Q: What does perturbation theory (r2SCAN) give for Ba3GaN3 [P63/m]?
A: The electronic permittivity, as AMSET was given it is 6.8.

Q: What does DFT (r2SCAN) give for Fe1 Ga2 Mn1 Ru4 [P4/mmm]?
A: The states at the Fermi level is 0.54 per eV per atom.

Task: estimate the r2SCAN + SOC result for C2 Cs2 Pt1 [P-3m1] (remark: The undoped crystal's own electrons and holes change the coefficient by 10 μV/K or more up to 10¹⁸ per cm³ at 900 K, and the second set's often at heavier doping and lower temperature too. Those values hang on the gap, and on giving electrons and holes the same relaxation time. r2SCAN usually makes a gap too narrow. HSE06 gives these bands a gap of 1.53 eV).
Answer: undoped Seebeck coefficient (600 K) 5 μV/K and undoped Seebeck coefficient (900 K) 21 μV/K

Task: estimate the PET-OMat-S (machine-learned potential) result for Ca1 Pd2 Sn1 [R-3m] (uniaxial [1-100] strain of +1.5%).
Answer: volume 21.6 Å³/atom

Q: What does r2SCAN with HSE06 band edges give for the Al vacancy (V_Al) in Al4 C1 O4 [Cmc2_1] (Wyckoff site 8b, x = 0.23, y = 0.34, z = 0.79, growth conditions minimizing the defect formation energy) (remark: further charges may be stable)?
A: The formation energy with Fermi level in mid gap is 8.24 eV.

Q: What does DFT (r2SCAN) give for Pt6InGe [P4/mmm]?
A: The electrons per atom (filled shells, Pt 5d) is 9.0, the band centre from the Fermi level (filled shells, Pt 5d) is -3.37 eV, the electrons per atom (filled shells, In 5s) is 1.2, the band centre from the Fermi level (filled shells, In 5s) is -6.40 eV, the electrons per atom (filled shells, In 5p) is 2.0 and the band centre from the Fermi level (filled shells, In 5p) is -4.90 eV.

Task: estimate the DFT (r2SCAN) result for Ba6 N1 Pd2 [P2_1/c].
Answer: plasma frequency 1.47 eV, rms Fermi velocity 2.08 ×10⁵ m/s, resistivity times mean free path 51.4 ×10⁻¹⁶ Ω m², lowest plasma frequency 1.36 eV, highest plasma frequency 1.54 eV and resistivity times mean free path along best axis 46.6 ×10⁻¹⁶ Ω m²

Q: What does DFT (r2SCAN) give for Gd6TeO12 [R-3]?
A: The mean spins with what they induce (Gd) is 7 μB.

Task: estimate the DFT (r2SCAN) result for BaSi deposited on 3C-SiC(001).
Answer: interface energy 1.69 J/m²

Q: What does DFT (r2SCAN) give for Au8 Ca1 [I4/mmm]?
A: The states at the Fermi level is 0.33 per eV per atom.

Task: estimate the DFT (r2SCAN) result for AgAuSe4 [P2/c] (at 300 K).
Answer: median free path (heat carriers) 36 nm, median speed (heat carriers) 1.5 km/s and median lifetime (heat carriers) 22 ps

Q: What does DFT (r2SCAN) give for Co1 Se4 Y5 [I4/m]?
A: The field gradient Vzz (Co) is -10.9 ×10²¹ V/m², the field gradient's asymmetry (Co) is 0.05, the quadrupole coupling size (Co) is 111 MHz, the highest NQR line (Co) is 23.7 MHz, the field gradient Vzz (Se) is -3.94 ×10²¹ V/m² and the field gradient's asymmetry (Se) is 0.81.

Task: estimate the DFT (r2SCAN) result for a neutral Si vacancy in BaZn2Si2O7 [Cmcm] (Si-rich).
Answer: formation energy 12.26 eV

Experimentally, Ir (fcc, Fm-3m) has a bulk modulus of 341 GPa (powder, 300 K, XRD in diamond-anvil cell).
Task: estimate the DFT (r2SCAN) result for Ir [P6_3/mmc].
Answer: bulk modulus 378 GPa

Task: estimate the DFT (r2SCAN) result for Mo1 Nb2 Zn1 [P4/mmm] (uniaxial [110] strain of -2.25%).
Answer: lowest optical phonon at the zone centre (negative if imaginary) 132.6 cm⁻¹

Q: What does r2SCAN+rVV10 give for Ca1 P1 Sb1 Sr1 Zn1 [Cmc2_1] (T/K = 600)?
A: The frequency below which heat is carried in 100 nm grains (50%) is 47 cm-1 and the frequency below which heat is carried in 100 nm grains (90%) is 148 cm-1.

Q: What does DFT (r2SCAN) give for Cr1 Fe1 Ge1 Ru1 [F-43m] (remark: metallic, and in good metals electrons carry most of the heat)?
A: The bulk over shear modulus is 1.66, the longitudinal sound speed is 6.35 km/s, the transverse sound speed is 3.67 km/s, the mean sound speed is 4.07 km/s, the Debye temperature is 523 K and the minimum lattice thermal conductivity is 1.4 W/(m K).

Task: estimate the r2SCAN+rVV10 result for Mo2GaC(0001) (P6_3/mmc) on top of Ni2Si(100) (Pnma).
Answer: work of separation 4.68 J/m², shortest distance across 2.40 Å and contact potential 0.186 eV

Task: estimate the DFT (r2SCAN) result for ordered In1.5Ga0.5O3 [Cmc2_1].
Answer: electron Frohlich coupling 1.08, electron polaron binding 64 meV, electron polaron mass 0.24 m_e, hole Frohlich coupling 4.35, hole polaron binding 272 meV and mean longitudinal polar phonon 58 meV

Q: What does r2SCAN+rVV10 give for P63/mmc Ti2AlC(0001) on C2/m As2Te3(100)?
A: The shortest distance across is 2.52 Å and the interface dipole is 0.04 eV.

Q: What does r2SCAN + SOC give for n-type carriers in Hf1 O6 Si2 [C2/c] (remark: The electrons are so heavy that they may hop rather than move in bands, which the calculation assumes)?
A: The Seebeck coefficient at 900 K (doping 1e+18 per cm³) is -835 μV/K, the Seebeck coefficient at 900 K (doping 1e+19 per cm³) is -636 μV/K, the Seebeck coefficient at 900 K (doping 1e+20 per cm³) is -438 μV/K and the Seebeck coefficient at 900 K (doping 1e+21 per cm³) is -238 μV/K.

Q: What does HSE06 + SOC give for Ge1 Hg1 Te4 Tl2 [I-42m]?
A: The undoped Seebeck coefficient (a, 300 K) is -198 μV/K, the undoped Seebeck coefficient (a, 600 K) is -132 μV/K, the undoped Seebeck coefficient (a, 900 K) is -120 μV/K, the undoped Seebeck coefficient (c, 300 K) is -618 μV/K, the undoped Seebeck coefficient (c, 600 K) is -373 μV/K and the undoped Seebeck coefficient (c, 900 K) is -282 μV/K.

Task: estimate the DFT (r2SCAN) result for Ge1 In2 Mg1 O6 [R3].
Answer: strongest infrared line 472 cm-1, strongest infrared line's intensity 2113 km/mol, total infrared intensity 6921 km/mol and highest polar longitudinal frequency 679 cm-1

Q: What does hybrid DFT (HSE06) give for CdB2O4 [I4/m]?
A: The calculated band gap is 4.31 eV.

Task: estimate the DFT (r2SCAN) result for S4 Si1 Zn2 [I-42m].
Answer: lattice thermal conductivity along a at 300 K by the Boltzmann equation in r2SCAN 11.87 W/(m K), lattice thermal conductivity along b at 300 K by the Boltzmann equation in r2SCAN 11.87 W/(m K), lattice thermal conductivity along c at 300 K by the Boltzmann equation in r2SCAN 16.41 W/(m K), free path beyond which half of the heat is carried at 300 K by the Boltzmann equation in r2SCAN 178.9 nm, mean lattice thermal conductivity with one isotope of each element at 300 K by the Boltzmann equation in r2SCAN 13.93 W/(m K) and share of the heat-carrying phonons' scattering that is by four-phonon collisions at 300 K by the Boltzmann equation in r2SCAN 10.1 %

Task: estimate the DFT (r2SCAN) result for NaBaAgSnSe4 [I-4].
Answer: electron effective mass 0.26 m_e

Q: What does r2SCAN+rVV10 give for Bi1 P5 Y7 [Cmcm]?
A: The volume is 24.6 Å³/atom.

Q: What does DFT (r2SCAN) give for U2Np3NbN6 [C2/m]?
A: The formation energy is -1.52 eV/atom.

Q: What does Eliashberg theory (on r2SCAN's linear response, with PBEsol's spin-orbit correction) give for B2 Mo1 Ta1 [Amm2]?
A: The Sommerfeld coefficient γ in r2SCAN, with any correction for spin-orbit coupling is 5.56 mJ/(mol K²), the superconducting temperature by anisotropic Eliashberg theory in r2SCAN, with any correction for spin-orbit coupling is 3.7 K, the electron-phonon coupling λ is 0.55, the superconducting temperature by isotropic Eliashberg theory is 3.5 K, the spread of the superconducting gap over the Fermi surface in r2SCAN, with any correction for spin-orbit coupling is 26 % and the London penetration depth without defects in r2SCAN, with any correction for spin-orbit coupling is 42 nm.

Q: What does DFT (r2SCAN) give for MgNi3 [R-3m]?
A: The mean Bader charge (Mg) is 1.61 e and the mean Bader charge (Ni) is -0.54 e.

Q: What does r2SCAN+SOC give for V1 W1 Zr1 [Imma]?
A: The density of states within about 0.4 eV of the Fermi level is 1.149 states/eV per atom.

Q: What does r2SCAN+rVV10 give for amorphous 78.8SiO2–18.2La2O3–3B2O3 (mol%) (remark: a learned potential made the glass)?
A: The harmonic heat capacity (100 K) is 0.213 J/(g K), the harmonic heat capacity (150 K) is 0.312 J/(g K), the harmonic heat capacity (200 K) is 0.393 J/(g K), the harmonic heat capacity (250 K) is 0.458 J/(g K), the harmonic heat capacity (300 K) is 0.512 J/(g K) and the harmonic heat capacity (400 K) is 0.591 J/(g K).